Computed values

1. Ca6AuBi5 in Cmmm: r2SCAN+rVV10 real relative permittivity (n² − k²) at 633 nm -5.4, imaginary permittivity ε″ at 633 nm 10
2. Cs2LiIr(CN)6 in Fm-3m, no. 225: r²SCAN energy above hull (E_hull) 14 meV/atom, cohesion energy 5.60 eV/atom, density 3.35 g/cm3, formation enthalpy with spin-orbit coupling -0.320 eV/atom
3. digadolinium carbide (Gd2C) in R-3m, no. 166, -2% [0001] uniaxial strain: PBEsol+SOC net magnetization 5.08 μB/atom [measured: unstrained Gd2C (anti-CdCl2-type layered rhombohedral, R-3m): saturation moment per atom 5.2 μB (single crystal, 2 K, vibrating sample magnetometry)]
4. ZrTaSb in I4/mmm, no. 139: r²SCAN interband ε2 at 3 eV 12, interband ε2 at 5 eV 12
5. La2ZnIn8 in P4/mmm, no. 123: r²SCAN EFG tensor eigenvalue Vzz for Zn -0.54 ×10²¹ V/m², asymmetry parameter of the electric field gradient at Zn 0.00, abs(CQ) for Zn 1.59 MHz, highest Zn NQR frequency 0.476 MHz
6. SrTiO3(100) [Pm-3m] covered by SiTe2(01-11) [P-3m1]: r2SCAN+rVV10 (remark: this method failed a lab check: work of separation) W_sep 0.46 J/m^2
7. Ti7MnGe4 in C2/m, no. 12, +1.6% equibiaxial strain in (001): r²SCAN average DOS within approximately ±0.4 eV of the Fermi level 0.711 states/eV per atom, energy relative to the unstrained structure 8.471 meV/atom, ⟨σ∥⟩ (tension positive) 5.231 GPa
8. CaMn2Sb2 in P-3m1, no. 164: DFT-LDA (remark: not the ground state) theoretical energy gap 0.00 eV
9. Ca8Ag2Bi in C2/m, no. 12: r²SCAN atomic volume 33.8 Å³ per atom
10. C28H24N2O4S4 in P-1, no. 2: r2SCAN+rVV10 effective mass of electrons 2.90 mₑ
11. La6ScAg5 in Cmmm, no. 65: r²SCAN rigidity modulus 15.8 GPa, Young's modulus 42.9 GPa, Poisson ratio 0.35, density 6.95 g/cm3, bulk modulus (K) 49.3 GPa, universal anisotropy index (5G_V/GR + KV/KR − 6) 0.44
12. Na4NiPd3O8 in C2/m, no. 12: r2SCAN+U effective mass of electrons 0.69 mₑ
13. ZnIn2Cl2F2 in C2/m, no. 12: r2SCAN+rVV10 n(Zn 3d) per atom summed over filled states 10, band center ε_3d − E_VBM of occupied Zn states -6.56 eV, n(In 5s) per atom summed over filled states 1.7, band center ε_5s − E_VBM of occupied In states -2.53 eV, n(In 5p) per atom summed over filled states 0.7, band center ε_5p − E_VBM of occupied In states -3.75 eV
14. KSrP in F-43m: DFT-LDA effective mass of electrons 0.23 mₑ
15. In5GaSb6 in P3m1, at 4 GPa: r²SCAN atomic volume 31.7 Å³ per atom
16. MnFeGa in Pnma: r²SCAN average QTAIM charge of Mn 0.36 e, average QTAIM charge of Fe -0.05 e, average QTAIM charge of Ga -0.32 e
17. Zr3Ni2 in P4/mbm, no. 127: r²SCAN Zr-4d N(EF) per eV per Zr atom 1.04, Ni-3d N(EF) per eV per Ni atom 0.38
18. In2ZrBr6 in P4/mnc, no. 128, n-type conduction: r2SCAN with spin–orbit coupling thermopower at 600 K for a doping level of 1e+18 cm⁻³ -697 uV/K, thermopower at 600 K for a doping level of 1e+19 cm⁻³ -499 uV/K, thermopower at 600 K for a doping level of 1e+20 cm⁻³ -304 uV/K, thermopower at 600 K for a doping level of 1e+21 cm⁻³ -126 uV/K
19. CsCdGaP2 in C2/m: GGA-PBEsol atomic volume 27.6 Å³ per atom
20. Au2Ga2Al in P63/mmc: r²SCAN formation enthalpy -0.28 eV/atom
21. TbBi2O4Br in P4/mmm, at 600 K: r²SCAN intragranular κ_lat along the a axis (grain size 100 nm) 3.7 W/(m K), κL ∥ b (within one 100 nm grain) 3.7 W/(m K), c-axis κph within one 100 nm crystallite 0.60 W/(m K)
22. Cs2Au2VTe4 in C222: r2SCAN+rVV10 DOS at the Fermi level 0.30 per eV per atom
23. MgY2ScN in P4/mmm, no. 123: SevenNet-0 (machine-learned potential) G_Hill 31.61 GPa, Hill Young's modulus EH 85.45 GPa, second-order elastic constant C11 143.8 GPa, second-order elastic constant C12 53.75 GPa, second-order elastic constant C13 72.57 GPa, second-order elastic constant C33 194.6 GPa
24. RbKFe4S6 in Amm2, no. 38: r²SCAN maximum sphere-projected spin moment 3.08 μB, energy difference E_non-AM − EAM between the most stable non-altermagnetic and altermagnetic orders -0.8 meV per magnetic atom
25. BaPt3As in Cmcm, no. 63: r²SCAN small-sphere absorption in water over the 400–700 nm range 15 μm²/μm³, small-sphere absorption in water over the 700–1350 nm range 6.2 μm²/μm³
26. IrPdGa2 in P4/mmm: r²SCAN atomic volume 14.2 Å³ per atom
27. FeNiP in P4/nmm, no. 129: r²SCAN mean interband ε″ (800–2500 nm) 30
28. RbMnHP3O10 in C2/c, no. 15: r2SCAN+U and HSE06 (remark: has imaginary modes) clamped-ion dielectric permittivity ε(∞) 2.57, refractive index 1.60, Δn 0.083, below-bandgap Fresnel reflectance 0.054, αe 18.1 Å³ per formula unit, highest polar LO phonon frequency 1426 1/cm
29. Ba3InSe4Br in I4/mcm, no. 140: r2SCAN+rVV10 rigidity modulus 21.8 GPa, Young's modulus 54.9 GPa, Poisson ratio 0.26, density 5.45 g/cm3, bulk modulus (K) 37.3 GPa, universal anisotropy index (5G_V/GR + KV/KR − 6) 0.12
30. BaCO3(001) [Pnma] covered by MoO2(100) [P42/mnm]: r2SCAN+rVV10 (remark: this method failed a lab check: work of separation) W_sep 0.317 J/m^2
31. Sc6Ni2Ga in Immm, no. 71: r²SCAN interband ε2 at 3 eV 12, interband ε2 at 5 eV 6.9
32. NaScCu2P2 in P-3m1, no. 164: r²SCAN nearest-neighbour Cu–P distance 2.25 Å, nearest-neighbour Sc–P distance 2.80 Å, nearest-neighbour Na–Cu distance 3.08 Å